FeLaSi$_3$ (space group I4mm) / PBEsol+DMFT / calculated E$_g$ 0.00 eV
β-silicon nitride, hafnium–phosphorus defect pair (Hf$_\text{Si}$–P$_\text{Si}$) / HSE06 (remark: some electrons of Hf_Si–P_Si(-5) may be the host's own; Hf_Si–P_Si(-5) may not be converged; some electrons of Hf_Si(-2) may be the host's own; some electrons of P_Si(-3) may be the host's own) / binding energy E$_b$ for Hf$_\text{Si}$′′ + P$_\text{Si}$′′′ ⇌ (Hf$_\text{Si}$-P$_\text{Si}$)′′′′′ (positive means attraction) 0.64 eV
Mg4GeSe3S2 (space group Cm) / PET-OMAD-S (machine-learned potential) / volume per atom 19.4 Å^3/atom
thorium sesquisulfide (space group Pnma) / r2SCAN+D4 / volume per atom 23.2 Å^3/atom; vs experiment: volume = 23.61 Å³/atom (diffraction)
Zr$_3$PbO$_8$ (space group I$\bar{4}$2m), (1 1 2) slab, 2 O termination above 2 O and PbZr$_3$, from the bulk band edges / HSE06 / surface ionization potential (IP) 7.93 eV
PdMgO$_3$ (space group P6$_3$22) / PBEsol / volume per atom 11.1 Å^3/atom
Ag3In2AlO6 (space group C2/m) / r2SCAN / total magnetic moment per atom 0.00 μB per atom
CrIn$_2$SrF$_8$ (space group P$\bar{1}$) / r2SCAN+U / avg. spin mag. moment per Cr (own + induced) 4 μB
Zn$_2$Au$_8$Cr (space group C2/m) / r2SCAN+SOC / upper limit of the energy product 13 kJ/m³ / spin magnetization μ₀M 0.26 T
CoLa$_2$Si$_3$ (space group P6/mmm) / r2SCAN / ρλ along the worst axis 38.0 ×10⁻¹⁶ Ω m²
PdAuSn4 (space group P4/mmm) / HSE06 / average DOS within approximately ±0.2 eV of the Fermi level 0.378 states/eV per atom
Al$_9$Pd$_2$La (space group I4$_1$/amd) / r2SCAN / orbital-resolved DOS at E$_F$ for La 5d (eV⁻¹ per La atom) 0.53 / orbital-resolved DOS at E$_F$ for La 4f (eV⁻¹ per La atom) 0.20 / orbital-resolved DOS at E$_F$ for Pd 4d (eV⁻¹ per Pd atom) 0.18 / orbital-resolved DOS at E$_F$ for Al 3p (eV⁻¹ per Al atom) 0.21
LiSn3Cl7 (space group C2221) / r2SCAN+rVV10 / tin 5s occupation number per atom 1.9 / barycentre of the filled part of the Sn 5s band referenced to the valence band edge E$_v$ -4.46 eV / tin 5p occupation number per atom 1.3 / chlorine 3p occupation number per atom 5.5 / barycentre of the filled part of the Cl 3p band referenced to the valence band edge E$_v$ -2.49 eV
Zn$_6$Pd$_3$La$_2$ (space group P$\bar{6}$2m), (10$\bar{1}$0) slab, 19.8 Å thin film / HSE06 (remark: doubtful: it includes the strain energy of another functional's geometry) / surface energy σ 1.06 J/m²
InBiSe$_3$ (space group Cmc2$_1$) / r2SCAN+SOC (remark: The undoped crystal's own electrons and holes change the coefficient by 10 μV/K or more up to 10¹⁸ per cm³ at 900 K, and the second set's often at heavier doping and lower temperature too. Those values hang on the gap, and on giving electrons and holes the same relaxation time. r2SCAN usually makes a gap too narrow. HSE06 gives these bands a gap of 1.15 eV) / intrinsic conductivity per unit relaxation time (σ/τ) at T = 600 K 0.00042 ×10¹⁸ per Ω m s / intrinsic conductivity per unit relaxation time (σ/τ) at T = 900 K 0.019 ×10¹⁸ per Ω m s
MgSiAs$_2$(001) [I$\bar{4}$2d] with an InGaAs$_2$(001) [P$\bar{4}$m2] [zincblende (100)] overlayer, coincidence cell 2 / r2SCAN+rVV10 with dielectric-dependent hybrid r2SCAN band edges (remark: not checked against measurements) / valence-band offset (InGaAs$_2$ minus MgSiAs$_2$) 0.55 eV / conduction-band offset (InGaAs$_2$ minus MgSiAs$_2$) -0.84 eV
PdK$_2$Se$_2$ (space group Immm), neutral selenium-on-palladium antisite defect (Se$_\text{Pd}$), 35-site supercell, all Δμ = 0 relative to the elemental phases / SCAN+rVV10 (remark: doubtful: it includes the strain energy of another functional's geometry) / ΔE$_f$ 0.63 eV
AlCo$_2$Ge$_2$ (space group P$\bar{3}$m1) / r2SCAN / unscreened free-carrier plasma energy ħω_p 4.09 eV / lowest bare plasma energy over all polarisations 3.45 eV / lowest plasmon energy ħω_pl 19.57 eV / solar absorptance α$_s$ (opaque) 51 % / VLT (10 nm film) 28 % / hyperbolic window width 0.00 eV
TlNaP$_2$O$_6$ (space group C2/c) / r2SCAN / energy above hull (E$_{hull}$) 56 meV/atom / crystal binding energy relative to isolated atoms 4.84 eV per atom / calculated density 4.29 g/cm³ / formation energy with SOC -2.122 eV per atom
KDyS$_2$(10$\bar{1}$4) [R$\bar{3}$m] with a BeO(10$\bar{1}$0) [P6$_3$mc] overlayer / r2SCAN+rVV10 / work of separation per unit area 1.16 J/m² / shortest distance across the interface 2.28 Å / potential step due to the interface dipole 0.822 eV
Zr2AuSb3 (space group P-4m2) / r2SCAN / zirconium electric field gradient (V$_{zz}$) -1.49 ×10²¹ V/m² / (V$_{xx}$ − V$_{yy}$)/V$_{zz}$ at the Zr site 0.81 / Zr NQCC (absolute value) 6.32 MHz / maximum zirconium nuclear quadrupole resonance (NQR) frequency 1.73 MHz
calcium bismuth tantalate (space group Cmc2$_1$) / r2SCAN / calcium electric field gradient (V$_{zz}$) -1.73 ×10²¹ V/m² / (V$_{xx}$ − V$_{yy}$)/V$_{zz}$ at the Ca site 0.21 / Ca NQCC (absolute value) 1.71 MHz / maximum calcium nuclear quadrupole resonance (NQR) frequency 0.365 MHz / bismuth electric field gradient (V$_{zz}$) -44.1 ×10²¹ V/m² / (V$_{xx}$ − V$_{yy}$)/V$_{zz}$ at the Bi site 0.48
gadolinium cuprate (space group Cmce) / r2SCAN / mean Bader effective charge Q$_B$ of Gd 2.13 e / mean Bader effective charge Q$_B$ of Cu 1.03 e / mean Bader effective charge Q$_B$ of O -1.32 e
SnIrSc (space group P6$_3$/mmc) / r2SCAN / density of states at the Fermi level with spin-orbit coupling 0.40 per eV per atom